Task: estimate the r2SCAN result for tetragonal Pd12Pt3Au (No. 123).
Answer: nearest neighbours (Pd–Pd) 2.76 Å, nearest neighbours (Pd–Pt) 2.76 Å and nearest neighbours (Pd–Au) 2.78 Å

Task: estimate the PBEsol result for rhombohedral Na2LiRhCl6 (No. 146).
Answer: lowest optical phonon at the zone centre (negative if imaginary) 58.67 cm⁻¹

Task: estimate the r2SCAN result for orthorhombic W2MoB (No. 63).
Answer: field gradient Vzz (W) 9.14 ×10²¹ V/m², field gradient's asymmetry (W) 0.27, field gradient Vzz (Mo) 1.77 ×10²¹ V/m², field gradient's asymmetry (Mo) 0.90, quadrupole coupling size (Mo) 0.940 MHz and highest NQR line (Mo) 0.253 MHz

Task: estimate the r²SCAN+rVV10 result for the (013) surface of Ho2PoS2 (Immm) (remark: may be polar).
Answer: surface energy 1.0 J/m2

Q: What does r2SCAN give for cubic WRh7 (No. 225)?
A: The states at Fermi level with spin-orbit coupling is 0.87 per eV per atom and the cohesive energy with spin-orbit coupling is 5.65 eV/atom.

Task: estimate the r2SCAN result for orthorhombic ScRh3Ga2 (No. 65).
Answer: mean Bader charge (Sc) 1.57 e, mean Bader charge (Rh) -0.85 e and mean Bader charge (Ga) 0.49 e

Task: estimate the PBEsol result for a (100) slab of Zr2Ni2Sb (~10 Å thick, indexed on the ordered crystal's axes, outermost Ni replaced by Co).
Answer: density of states within about 0.2 eV of the Fermi level 0.818 states/eV per atom

Task: estimate the r²SCAN+rVV10 with HSE06 band edges result for Se on Te's site in Cs2Te3 (Cmc21) (site 8b at 0.25 0.33 0.85, in the growth that favours it most).
Answer: formation energy with Fermi level in mid gap 0.06 eV

Q: What does r²SCAN+rVV10 give for monoclinic TlSeO2F (No. 11)?
A: The quadrupole coupling size (O) is 7.58 MHz, the highest NQR line (O) is 2.20 MHz, the field gradient Vzz (F) is 16.7 ×10²¹ V/m² and the field gradient's asymmetry (F) is 0.02.

Task: estimate the WC result for α-NaFeO2-type SrHfN2 (ε_biax = +2% in the (0001) plane, all other strains zero).
Answer: calculated band gap 0.4 eV

Q: What does r²SCAN+rVV10 give for AgInTeSe (R3m)?
A: The shear modulus is 8.3 GPa, the Young's modulus is 23.6 GPa, the Poisson ratio is 0.42, the density is 5.79 g/cm³, the hydrostatic bulk modulus is 47.4 GPa and the universal anisotropy index is 2.4.

Q: What does r2SCAN give for orthorhombic Y4GaSbS9 (No. 41)?
A: The density is 4.19 g/cm³.
Experiment gives Y4GaSbS9 (orthorhombic) a density of 4.269 g/cm³ (X-ray density).

Q: What does HSE06 give for tetragonal AuGaI4 (No. 82)?
A: The calculated least direct gap is 2.86 eV, the calculated band gap with spin-orbit coupling is 2.54 eV and the calculated least direct gap with spin-orbit coupling is 2.54 eV.

Task: estimate the r2SCAN result for triclinic Ru2Sn13 (No. 2).
Answer: electrons per atom (filled shells, Ru 4d) 7.6, band centre from the Fermi level (filled shells, Ru 4d) -2.44 eV, electrons per atom (filled shells, Sn 5s) 1.5, band centre from the Fermi level (filled shells, Sn 5s) -7.10 eV, electrons per atom (filled shells, Sn 5p) 2.4 and band centre from the Fermi level (filled shells, Sn 5p) -3.44 eV

Q: What does Boltzmann equation in r²SCAN give for scheelite-type SrMoO4?
A: The share of the lattice thermal conductivity that is tunnelling between modes at 300 K by the Boltzmann equation in r2SCAN is 7.44 %, the ratio of the best direction's lattice thermal conductivity to the worst's at 300 K by the Boltzmann equation in r2SCAN is 1.17, the lattice thermal conductivity in r2SCAN at 300 K in the worst direction is 3.32 W/(m K), the mean width of the phonons, as a share of their frequency, at 300 K by the Boltzmann equation in r2SCAN is 2.12 % and the mean lattice thermal conductivity at 300 K by the Boltzmann equation in r2SCAN is 3.70 W/(m K).
In the lab, it shows a thermal conductivity of 4.04 W/(m K) (in the basal plane, 295 K, quoted from Flournoy and Brixner 1965).

Task: estimate the r²SCAN+rVV10 result for monoclinic Tl3CeMn2Se6 (No. 12).
Answer: nearest neighbours (Mn–Se) 2.65 Å, nearest neighbours (Ce–Se) 2.86 Å and nearest neighbours (Tl–Se) 3.17 Å